[r2SCAN] NiAlGe (space group P4/nmm, tetragonal): interband ε2 (0.5 eV) = 18, interband ε2 (0.75 eV) = 20, interband ε2 (1 eV) = 18, interband ε2 (1.25 eV) = 14, interband ε2 (1.5 eV) = 11, interband ε2 (2 eV) = 15
[r²SCAN+rVV10 with HSE06 band edges] MgIn2SnAs4 (space group I-42m, tetragonal), interstitial H atom: transition level above valence band (+1/0) = 0.91 eV, transition level below conduction band (+1/0) = 0.01 eV
[r²SCAN+rVV10] PbWO4(101) with a Cu(111) overlayer (remark: this method failed a lab check: a work of adhesion's change between two substrates): work of separation = 0.63 J/m², work of adhesion (at most twice the metal's surface energy) = 0.63 J/m², contact angle = 131 degrees
[r²SCAN+rVV10] CuGeSe3 (space group C2/m): colour CIELAB (L*) = 63, colour CIELAB (a*) = 4, colour CIELAB (b*) = 1, colour CIELAB (C*) = 4
[HSE06] rock-salt yttrium bismuthide (space group Fm-3m, cubic): calculated band gap with spin-orbit coupling = 0.00 eV; vs measured: band gap 0 eV (metallic, no gap)
[r2SCAN] hexagonal Sc3In (space group P63/mmc): density = 4.48 g/cm³, energy above competing phases = -24 meV/atom, cohesive energy = 4.00 eV/atom, states at Fermi level = 0.78 per eV per atom; vs measured: density 4.38 g/cm³ (hexagonal)
[r²SCAN+rVV10] Ba6Ag2Zn (space group Fmmm, orthorhombic): permittivity at 633 nm (ε1) = -5.1, permittivity at 633 nm (ε2) = 7.5
[r2SCAN] WAl (space group P4/nmm, tetragonal): density = 11.41 g/cm³, energy above competing phases = 27 meV/atom, cohesive energy = 5.90 eV/atom, states at Fermi level = 0.40 per eV per atom
[r2SCAN] ZnPb4SeTe4 (space group Imm2, orthorhombic): density = 5.923 g/cm³, mean distance to the nearest neighbour = 2.955 Å, lattice constant a = 4.710 Å, lattice constant b = 4.720 Å, lattice constant c = 37.42 Å, mean distance from the Pb site to its 4 nearest neighbours = 3.092 Å
[SCAN] CsMnSb (space group P4/nmm, tetragonal): magnetic moment = 0.00 μB per atom
[r2SCAN] Mg3Ni2IrIn3 (space group P-62m, hexagonal): interband ε2 (0.5 eV) = 68, interband ε2 (0.75 eV) = 60, interband ε2 (1 eV) = 34, interband ε2 (1.25 eV) = 25, interband ε2 (1.5 eV) = 23, interband ε2 (2 eV) = 14
[r2SCAN] r-boron nitride: density = 2.22 g/cm³, energy above competing phases = -1220 meV/atom, cohesive energy = 6.87 eV/atom; vs measured: density 2.25 g/cm³ (rhombohedral); BN (zincblende, F-43m): cohesive energy 6.7 eV per atom
[r²SCAN+rVV10] K5Na3Cl8 (space group R-3m): formation energy = -2.21 eV per atom
[PET-MAD-S 1.6 (machine-learned potential)] InAl3N2As2 (space group P3m1, trigonal) (remark: without LO-TO splitting): highest zone-center phonon = 701 cm⁻¹
[r²SCAN+U] YMnF7 (space group P2_1/c, monoclinic): gap slope with pressure = 42.2 meV/GPa, calculated gap slope with log volume = -2.54 eV, calculated least direct gap slope with log volume = -2.48 eV, log moment slope with log volume = 0.07, hydrostatic bulk modulus = 60.2 GPa
[r²SCAN+U+rVV10] Hg3FeO2F6 (space group R-3m, rhombohedral): log moment slope with log volume = 1.50, hydrostatic bulk modulus = 80.4 GPa
[r²SCAN+rVV10] melt-quenched amorphous 71.3HfO2-17Lu2O3-11.7SiO2 (mol%) (remark: a learned potential made the glass): density = 8.675 g/cm³, Young's modulus = 141.092 GPa, mean coordination of the cations = 6.101, mean bond length = 2.116 Å, formation energy = -3.668 eV/atom
[r²SCAN+rVV10] melt-quenched amorphous As22Ge14Se64 (remark: a learned potential made the glass; this method failed its lab check; its conductivities tend to be low): Allen-Feldman thermal conductivity at 300 K = 0.139 W/(m K), thermal diffusivity at 300 K = 0.108 mm²/s
[r2SCAN] LaAlO3 (space group I4/mcm) (remark: has imaginary modes): static dielectric constant = 27.1; vs measured: LaAlO3 (pseudocubic, R-3c): static permittivity 24
[r²SCAN with spin–orbit coupling] VMn3Ru4 (space group Pmmm, orthorhombic): magnetic hardness parameter = 0.36, bound on the energy product = 191 kJ/m³, spin magnetisation = 1.12 T
[r²SCAN and r²SCAN+rVV10] Zn(AsF6)2 (zinc hexafluoroarsenate) (space group P-1, triclinic): electronic permittivity = 2.18, ionic permittivity = 2.51, refractive index = 1.48, birefringence = 0.012, reflectance below the gap = 0.037, electronic polarisability = 11.9 Å³ per formula unit
[PBEsol] ZrTiMoCu (space group F-43m, cubic): elastic Debye temperature = 359.6 K
[r²SCAN+rVV10] CsNpSe2F (space group P2_1/m, monoclinic): distance to the next valence band of its spin = 0.23 eV
[r²SCAN+rVV10] AgAlCl4 (silver tetrachloroaluminate) (space group I-4, tetragonal): electrons per atom (filled shells, Ag 4d) = 9.9, band centre from the valence band top (filled shells, Ag 4d) = -1.25 eV, electrons per atom (filled shells, Al 3p) = 1.5, electrons per atom (filled shells, Cl 3p) = 5.5, band centre from the valence band top (filled shells, Cl 3p) = -2.36 eV
[r2SCAN] Zr5NbRu4 (space group P4/mmm, tetragonal): calculated band gap = 0.00 eV
[r2SCAN] ScZr9In2 (space group P4/mmm): field gradient Vzz (Sc) = -1.11 ×10²¹ V/m², field gradient's asymmetry (Sc) = 0.00, quadrupole coupling size (Sc) = 5.90 MHz, highest NQR line (Sc) = 1.26 MHz, field gradient Vzz (In) = 1.90 ×10²¹ V/m², field gradient's asymmetry (In) = 0.00
[r2SCAN] ScZrCo2Al (space group Imm2, orthorhombic) (remark: metallic, and in good metals electrons carry most of the heat): bulk over shear modulus = 2.39, longitudinal sound speed = 5.85 km/s, transverse sound speed = 3.03 km/s, mean sound speed = 3.39 km/s, Debye temperature = 401 K, minimum lattice thermal conductivity = 1.0 W/(m K)
[WC] Rb3TcO4 (space group I-42m), -1% uniaxial strain along [100]: calculated band gap = 0.67 eV
[HSE06] Cs2Y2UTe6 (space group C2/m): calculated band gap = 1.73 eV
[r²SCAN+U] FeWO3F2 (space group Cmcm): shear modulus = 48.1 GPa, Young's modulus = 125 GPa, Poisson ratio = 0.30, density = 5.96 g/cm³, hydrostatic bulk modulus = 97.1 GPa, universal anisotropy index = 1.7
[r²SCAN+rVV10] C7H6S4 (space group P21/c): electron effective mass = 3.00 electron masses
[r²SCAN with HSE06 band edges] Pb5O4(SO4) (space group P21/c), Mn on Pb's site, site 4e at 0.38 0.06 0.62, in the growth that favours it most (remark: further charges may be stable): formation energy with Fermi level at valence band top (charge -1) = 4.75 eV